Calculated properties

r2SCAN+rVV10 run on P21/m NbSe3(001) on Fd-3m ZnAl2S4(110) (remark: this method failed a lab check: work of separation) finished: work per unit area to separate the interface into two free surfaces = 0.49 J/m^2
r²SCAN run on orthorhombic Ga3PdSc4 [Pmm2, #25] finished: bulk modulus B = 89 GPa
r²SCAN run on spinel zinc gallate, at 300 kelvin finished: lattice contribution to the thermal conductivity = 24 W/m-K, k_L (no isotope scattering) = 24 W/m-K, polycrystalline lattice thermal conductivity (100 nm grain size) = 9.8 W/m-K, lattice contribution to the thermal diffusivity = 7.9 mm²/s, isochoric heat capacity Cv = 3.03 MJ/(m³ K), anharmonic phonon linewidth as a percentage of phonon frequency (weighted by heat capacity) = 1.5; vs observed: thermal conductivity = 22.1 W/(m K) (single crystal, 295 K, laser flash diffusivity)
r²SCAN run on orthorhombic Pt2PdCaO6 [Cmmm, #65] finished: Ca rms displacement from equilibrium along a, ⟨u_a²⟩^(1/2), at 298 K = 0.095 Å, r.m.s. amplitude of vibration of calcium parallel to the b axis at 298 K = 0.074 Å, rms displacement of Ca along c at 298 K = 0.068 Å, Pd rms displacement from equilibrium along a, ⟨u_a²⟩^(1/2), at 298 K = 0.055 Å, r.m.s. amplitude of vibration of palladium parallel to the b axis at 298 K = 0.054 Å, rms displacement of Pd along c at 298 K = 0.064 Å
Stillinger-Weber (force field) run on trigonal Zn2HgCdSe4 [P3m1, #156], strained +4.5% in shear between [11-20] and [1-100] finished: lowest optical-branch frequency at the BZ center (negative for an imaginary mode) = 40.64 1/cm
r²SCAN run on tetragonal AuPd5P [P4/mmm, #123] finished: second-order elastic constant C11 = 232 GPa, second-order elastic constant C12 = 171 GPa, second-order elastic constant C13 = 132 GPa, second-order elastic constant C33 = 253 GPa, second-order elastic constant C44 = 41.9 GPa, second-order elastic constant C66 = 90.4 GPa
r2SCAN+U+rVV10 run on monoclinic SnInMnCl5 [C2/c, #15] finished: energy above the convex hull = 107 meV/atom, mass per unit volume = 3.21 g/cm3, E_form (SOC) = -1.188 eV per atom
r²SCAN run on triclinic MnSi4P4 [P1, #1] finished: magnetic polarization J = 0.079 T, degree of spin polarisation at the Fermi energy = -100 %
r²SCAN run on TaB2/AlN(000-1) Schottky contact finished: interfacial energy = 1.53 J/m^2
r2SCAN+rVV10 run on P63/mmc MoSe2(0001) on P-4m2 AlInAs2(112) [zincblende (110)] finished: work per unit area to separate the interface into two free surfaces = 0.26 J/m^2, shortest distance across the interface = 3.47 Å, interfacial dipole energy = 0.02 eV
r2SCAN+rVV10 run on tetragonal Bi2NiSr [P4/nmm, #129] finished: unscreened Drude plasma energy = 5.15 eV, smallest principal Drude plasma energy ħω_p = 1.48 eV, position of the lowest plasmon resonance = 13.41 eV, negative of the ratio of the real to the imaginary part of the permittivity at 633 nm = 0.79, solar energy absorption of an opaque layer = 39 %, luminous transmittance of a 10 nm thick film = 53 %
DD-PBE0 run on LiFeF6 [P312] finished: magnetic moment = 0.38 μB/atom